Calculated properties

Crystal; Space group; System; Functional; Remark; Mean atomic volume [Å^3/atom]; experimental value
B₄NP₃; P3m1, No. 156; -; r2SCAN meta-GGA; -; 10.3; -
CoPt₈; I4/mmm, No. 139; -; CHGNet 0.3.0 (machine-learned potential); -; 15.3; -
Ru2GaB; Cmcm; -; r2SCAN meta-GGA; -; 11.8; -
Ni₉Sc₂Zr; P6₃/mmc, No. 194; -; r2SCAN meta-GGA; -; 12.9; -
Fe2IrPt5; Pbam; -; r2SCAN meta-GGA; -; 14.5; -
Cu₂GaInS₂Se₂; Fmm2, No. 42; uniaxial strain ε = -1.5% along [010]; DFT (PBEsol); -; 20.9; -
BO₉Pr₃W; P6₃, No. 173; -; r2SCAN meta-GGA; -; 13.3; -
CaCs₂F₁₂Pd₃; R3̄m, No. 166; -; r2SCAN meta-GGA; -; 18.0; -
SiGe3O8; P-4; +2.4% biaxial strain in the (001) plane; MACE-MPA-0 (machine-learned potential); -; 17.2; -
BeZn3Se4; P3m1; -; r2SCAN meta-GGA; -; 21.4; -
F₆Hg₂LiNa; R3̄, No. 148; -; r2SCAN meta-GGA; -; 12.7; -
CoCrPt₂; P4/mmm, No. 123; (001) plane strained biaxially by +3%; HSE06 hybrid DFT; doubtful: the cells may be in different spin or electronic states, so their differences needn't come from the stated change; 14.7; unstrained CoCrPt2 (P4/mmm): volume = 13.66 Å³/atom (diffraction)
AlZr₂; Cmcm, No. 63; -; DFT (PBEsol); -; 20.0; -
CdCu₂SSe₃Sn; Cm, No. 8; -; r²SCAN+rVV10; -; 23.3; -
silver(I) orthoborate; R3̄c, No. 167; -; r2SCAN meta-GGA; -; 13.6; volume = 13.59 Å³/atom (diffraction)
selenium(IV) oxide; P4₁2₁2, No. 92; -; r²SCAN+rVV10; -; 13.9; SeO2 (P42/mbc): volume = 14.65 Å³/atom (173 K, diffraction)